First-principles data

Compound, Space group, Case, Theory, Remark, Result, measured
PdGa6Ge2 (palladium gallium germanide), P-62m, -, r²SCAN, -, product of resistivity and electron mean free path along the least favourable axis 12.9 ×10⁻¹⁶ Ω m², -
SrMg3TiN4 (strontium magnesium titanium nitride), I4_1/a, "Li_Mg center, site (0.02, 0.41, 0.56), multiplicity 16, Wyckoff letter f", HSE, further charges may be stable, acceptor level (0/-1) above E_v 0.38 eV; acceptor level (0/-1) below E_c 3.21 eV, -
Gd3InO6 (gadolinium indium oxide), Cmc2_1, temperature: 600 K, r²SCAN, -, frequency below which phonons contribute 50% of κ_L 46 cm-1; frequency below which phonons contribute 90% of κ_L 155 cm-1, -
TaRu3Ge2 (tantalum ruthenium germanide), -, "thin film exposing the (101) face, ca. 11 Å thick, in the ordered crystal's own setting, outermost Ru sites occupied by Pd", GGA-PBEsol, -, WF 4.80 eV, -
titanium monotelluride (TiTe), Pnma, "(010) facet, film thickness 11.0 Å", HISS+SOC, -, surface ionization potential 4.60 eV, -
CuAl2-type iron digermanide, -, "Ta_Ge center, 1 in every 16 substituted", OFR2, doubtful: it includes the strain energy of another functional's geometry, energy of substitution -0.04 eV, -
trilead diarsenate (Pb3(AsO4)2), P2_1/c, -, r²SCAN, -, high-frequency dielectric constant ε_∞ 4.36; ε_0 − ε_∞ 25.3; index of refraction 2.09; birefringence magnitude 0.074; reflectance in the transparent region below the gap 0.124; electronic polarisability 25.2 Å³ per formula unit, refractive index 2.14 (at 589 nm)
BaLa2PdO5 (barium lanthanum palladium oxide), P4/mbm, -, the Bethe-Salpeter equation for an X-ray absorption spectrum (on r2SCAN's bands), at one of O's 2 sites, Bethe–Salpeter O 1s photoabsorption cross section at the lowest-energy peak 1.42 Mb, -
La3CoAl3Si2 (lanthanum cobalt aluminum silicide), P-62m, -, HSE03, -, mean atomic volume 21.5 Å^3/atom, -
wurtzite aluminum nitride, P6_3mc, "Hf_Al center, defect formation energy minimized over growth conditions", r2SCAN with HSE06 band edges, further charges may be stable, "defect formation energy ΔH_D,q (q = +1, E_F = E_V) -1.77 eV; defect formation energy ΔH_D,q (q = -1, E_F = E_V) 9.02 eV; defect formation energy ΔH_D,q (q = -2, E_F = E_V) 14.87 eV", -
Mg2V2O7, P-1, interstitial H, r2SCAN with HSE06 band edges, further charges may be stable, donor level (+1/0) above E_v 2.88 eV; donor level (+1/0) below E_c 1.44 eV, -
B5CN4, Immm, spin-orbit: if heavy, r²SCAN, -, "ω_log 36.9 meV; product λ⟨ω²⟩ of EPC constant and mean square phonon frequency in r2SCAN, with any SOC correction 1033 meV²", -
intermetallic Ti2NiAl, P4/mmm, -, r²SCAN, -, reflectance at 450 nm 52 %; reflectance at 550 nm 55 %; reflectance at 633 nm 53 %; reflectance at 650 nm 52 %, -
ZnCN2, R-3m, -, vdW-DF-cx, -, mean atomic volume 10.7 Å^3/atom, "ZnCN2 (I-42d): volume 13.16 Å³/atom (293 K, diffraction)"
RbAgNpCl6 (rubidium silver neptunium chloride), P-31c, -, r2SCAN+U, -, magnetic moment on the neptunium atom 2.88 μ_B, -
C2H8N6NiS2, P2_1/c, -, HSE, -, calculated bandgap 3.63 eV, -
AuGaS2, Cc, Au vacancy, HSE, -, acceptor level (0/-1) above E_v 0.07 eV; acceptor level (0/-1) below E_c 2.07 eV, -
junction between Hg0.1875Mg0.8125Se0.75Te0.25 and CdSe on GaSb(001), -, -, HSE06 with spin–orbit coupling, -, CBO (CdSe relative to Hg0.1875Mg0.8125Se0.75Te0.25) -0.669 eV; VBO (Hg0.1875Mg0.8125Se0.75Te0.25 relative to CdSe) -0.034 eV; calculated band gap of Hg0.1875Mg0.8125Se0.75Te0.25 2.091 eV; calculated band gap of CdSe 1.388 eV, -
intermetallic BaMg2RhIn, P4/mmm, -, r²SCAN, -, principal component of the electric field gradient at the barium site 0.15 ×10²¹ V/m²; η of the EFG at Ba 0.00; magnitude of the Ba quadrupole coupling constant 0.859 MHz; highest nuclear quadrupole resonance frequency of barium 0.429 MHz; principal component of the electric field gradient at the magnesium site -3.51 ×10²¹ V/m²; η of the EFG at Mg 0.19, -
HgMgSe2, Pmmn, -, LDA, -, N(E) within ~0.2 eV of E_F 0.200 states/eV per atom, -
intermetallic Mg2Pd4Pt3, C2/m, -, r²SCAN, -, reflectance at 450 nm 59 %; reflectance at 550 nm 62 %; reflectance at 633 nm 64 %; reflectance at 650 nm 64 %, -
BaMgRhZn2, P4/mmm, -, r²SCAN, -, absorptive part of the interband relative permittivity at 3 eV 9.6; absorptive part of the interband relative permittivity at 5 eV 4.9, -
C8H12CuN4O6V2, P2_1/c, -, r2SCAN+rVV10 shifted to the HSE06 gap, -, long-wavelength limit of the optical refractive index n_∞ 1.83; high-frequency dielectric constant ε_∞ 3.34; refractive index at 589 nm 1.87; optical birefringence (λ → ∞) 0.117; optical anisotropy Δn (589 nm) 0.134; Abbe number 24, -
Hf3Pb, Pm-3m, -, HSE, -, compression modulus 109 GPa, -
intermetallic MgScBi, P4/nmm, -, PET-OMat-S (machine-learned potential), -, single-crystal elastic constant C44 22.06 GPa; isotropic Poisson ratio (VRH) 0.262; aggregate compressional wave velocity V_P 3.486 km s⁻¹; isotropic aggregate V_S 1.980 km s⁻¹; θ_D from the mean sound velocity 220.8 K, -
B33 ZrNi, Cmcm, -, LDA, -, formation enthalpy -0.49 eV per atom, formation enthalpy -101 kJ/mol (by direct synthesis calorimetry)
Sr7NiGa16Te16Se16, P2, -, HSEsol, -, mean atomic volume 28.9 Å^3/atom, -
intermetallic Rh4PdAl5, P4/mmm, -, r²SCAN, -, elastic tensor component C11 344 GPa; elastic tensor component C12 122 GPa; elastic tensor component C13 158 GPa; elastic tensor component C33 272 GPa; elastic tensor component C44 115 GPa; elastic tensor component C66 108 GPa, -
CsLiS (cesium lithium sulfide), P-6m2, -, PET-OMAD-S (machine-learned potential), -, modulus of rigidity (Hill average) 11.33 GPa; polycrystalline Young's modulus (Hill) 29.49 GPa; single-crystal elastic constant C11 39.15 GPa; single-crystal elastic constant C12 21.31 GPa; single-crystal elastic constant C13 13.97 GPa; single-crystal elastic constant C33 46.30 GPa, -
Mg4Hg2Si, P4/mmm, (100) surface, r²SCAN, -, WF 3.63 eV, -
intermetallic CrNi2Rh, P4/mmm, -, r²SCAN, -, J_s 0.32 T; spin polarization at the Fermi level 82 %, -
CaZn2GeSi, I-4m2, -, GAM, -, N(E) within ~0.2 eV of E_F 0.123 states/eV per atom, -